First-principles data

Formula	Symmetry	System	Theory	Remark	E_form [eV per atom]	expt.
monoclinic Al2TiTe5	C2/m, No. 12	-	r²SCAN+rVV10	-	-0.60	-
GdPt	Pnma	-	vdW-DF2	-	-1.42	formation enthalpy = -218.6 kJ/mol, or -1.133 eV/atom (powder, direct synthesis calorimetry)
CaAl3	P63/mmc	-	r2SCAN	-	-0.26	-
tetragonal Mn2VAl3	P4/mmm, No. 123	-	HSE06	doubtful	-0.20	-
alpha-GaO(OH)	Pnma	-	r2SCAN	-	-1.72	formation enthalpy = -705.1 kJ/mol (powder, from solubility measurements and heat-capacity entropy)
orthorhombic Cu3VO6	Cmc21, No. 36	-	r²SCAN+U	-	-1.23	-
rhombohedral Fe3V2W(PO4)6	R3, No. 146	-	r²SCAN+U	-	-2.30	-
cubic MnCoRhAs	F-43m, No. 216	-	r2SCAN	-	-0.29	-
cubic Rh3Au	Pm-3m, No. 221	-	LDA	-	0.22	-
W6PtAl	Pm-3	-	PBEsol	-	-0.07	-
Tl2NbO3F	I4mm	-	r²SCAN+rVV10	-	-2.23	-
orthorhombic Ba2InSbSe5	Cmc21, No. 36	-	PBEsol	-	-1.20	-
hexagonal Sc3NiCu2Al3	P-62m, No. 189	-	r2SCAN	-	-0.55	-
Ca4Al6WO16	I-43m	-	vdW-DF2	-	-3.35	-
MnV3O8	Cm	-	r²SCAN+U	-	-2.32	-
monoclinic CaIn2O4	P21/m, No. 11	-	PBEsol	-	-1.97	-
tetragonal SrCuGe3	I4mm, No. 107	-	r2SCAN	-	-0.34	-
monoclinic B2S3	P21/c	-	B3LYP	it relaxed far from the starting structure	-0.57	formation enthalpy = -0.523 eV/atom (monoclinic, 298 K)
rhombohedral Zr4O	R-3, No. 148	-	r2SCAN	-	-1.22	-
orthorhombic CsSnBr3	-	-	AM05	-	-1.25	-
trigonal Cu2SnBi	P-3m1, No. 164	P-3m1 ordered phase, 25% dissimilar pairs	r2SCAN	-	0.08	-
triclinic Na5Bi(P2O7)2	P-1, No. 2	-	r2SCAN	-	-2.34	-
monoclinic MnCoSi2	P21, No. 4	-	PBEsol	-	-0.60	-
monoclinic KCu2(SO4)2(OH)·H2O	Cm, No. 8	-	r2SCAN	-	-1.35	-
CrNb2O6	P42/mnm	-	r²SCAN+U	-	-2.80	-
orthorhombic Ba4CuInBi4	Pnma, No. 62	-	r²SCAN+rVV10	-	-0.88	-
tetragonal PtNiCu3Al5	P4mm, No. 99	-	PBEsol	-	-0.45	-
hexagonal Ti3Co2Ni3	P-62m, No. 189	-	PET-OMat-S (machine-learned potential)	-	-0.32	-
trigonal TaNbCrMoC2	P3m1, No. 156	superlattice period 2 + 2	r2SCAN	-	-0.30	-
Ti2ZrMoC4	Pmmm	-	PET-OMat-S (machine-learned potential)	-	-0.66	-
monoclinic CrBi3Se6S2	C2/m, No. 12	-	rev-vdW-DF2	doubtful: it relaxed to a cell whose proportions differ from the given one's by over 8%	-0.24	-
In4Ga4Se7Te	P3m1	-	r²SCAN+D3(BJ)	-	-0.61	-